Computed values

Ba2MgBi2 intermetallic in Cmc2_1; r2SCAN and r2SCAN+rVV10; maximum Pockels coefficient r_max: 1.61 pm/V; max. electro-optic FOM (n³r): 49.1 pm/V; maximum electro-optic figure of merit n³r/ε (ε along the field): 3.06 pm/V
HoCo3B2 (holmium cobalt boride) in P6/mmm, +1.5% uniaxial strain along [11-20]; HSE06; calculated electronic band gap: 0.00 eV
westerveldite (FeAs); r2SCAN; single-crystal elastic constant C11: 213 GPa; single-crystal elastic constant C12: 46.8 GPa; single-crystal elastic constant C13: 66.0 GPa; single-crystal elastic constant C22: 159 GPa; single-crystal elastic constant C23: 38.7 GPa; single-crystal elastic constant C33: 189 GPa
V4Si4O13 in P-1; HSE06; maximum magnitude of the atomic-sphere moment μ(V): 2.24 μB
C3H10Cl2N2O4 in P-1; r2SCAN+rVV10; formation energy per atom: -0.20 eV per atom
Cs3PdCl5 (cesium palladium chloride) in P4/mbm; r2SCAN+rVV10; in-plane (ab) hole effective mass: 14 m_0; hole effective mass along the c axis: 10 m_0
Mg2ZnO3 (magnesium zinc oxide) in Cmc2_1, vacancy on the magnesium sublattice (VMg); r2SCAN with HSE06 band edges; number of unpaired electrons in the -1 charge state: 1; number of unpaired electrons in the -2 charge state: 0.00
La2Ga3Ge in Fmmm; r2SCAN; PDOS(EF) of lanthanum 5d orbitals per eV per atom of La: 0.71; PDOS(EF) of lanthanum 4f orbitals per eV per atom of La: 0.063; PDOS(EF) of gallium 4s orbitals per eV per atom of Ga: 0.010; PDOS(EF) of gallium 4p orbitals per eV per atom of Ga: 0.14; PDOS(EF) of germanium 4s orbitals per eV per atom of Ge: 0.008; PDOS(EF) of germanium 4p orbitals per eV per atom of Ge: 0.098
monoclinic HfO2 in P21/c, In on Hf's site next to Lu on Hf's site; r2SCAN (remark: the host may rearrange around In_Hf–Lu_Hf(0)); (−2/0) level relative to the valence band maximum: 0.42 eV
film of hexagonal Ti(0001) on cubic AuZn(111); r2SCAN+rVV10; work of separation per unit area: 3.67 J/m^2; minimum interfacial distance: 2.68 angstrom; contact potential difference: 0.262 eV
Nb2InC (niobium indium carbide) in R3m; r2SCAN; dip position in the reflection spectrum: 530 nm; dip reflectivity R_dip: 46 %
Sc4TiCo5 intermetallic in P4/mmm; PBEsol+DMFT at 600 K with a fixed double counting, paramagnetic; charge gap of the paramagnetic DMFT solution: 0.0 eV; DMFT mass enhancement: 1.55; γ_DMFT per f.u.: 27.4 mJ/(mol K²); largest DMFT instantaneous local moment m_inst along the spin quantisation axis: 1.61 μB; DMFT local moment m_loc on long timescales: 0.33 μB
Sc8SnS4 in I4/m; r2SCAN; imaginary dielectric function ε2 (interband only) at 0.5 eV: 60; imaginary dielectric function ε2 (interband only) at 0.75 eV: 54; imaginary dielectric function ε2 (interband only) at 1 eV: 35; imaginary dielectric function ε2 (interband only) at 1.25 eV: 22; imaginary dielectric function ε2 (interband only) at 1.5 eV: 15; imaginary dielectric function ε2 (interband only) at 2 eV: 12
double hexagonal close-packed La; vdW-DF2; V/N: 40.9 Å³ per atom [measured: volume = 37.42 Å³/atom (diffraction)]
MgZnSnO4 (magnesium zinc tin oxide) in Imma; r2SCAN; mean phonon frequency ⟨ω⟩ for Mg atoms: 341 cm^-1; mean phonon frequency ⟨ω⟩ for Zn atoms: 179 cm^-1; mean phonon frequency ⟨ω⟩ for Sn atoms: 216 cm^-1; mean phonon frequency ⟨ω⟩ for O atoms: 461 cm^-1
LaCo2PN in Cmcm; r2SCAN; ρλ along the worst axis: 33.5 ×10⁻¹⁶ Ω m²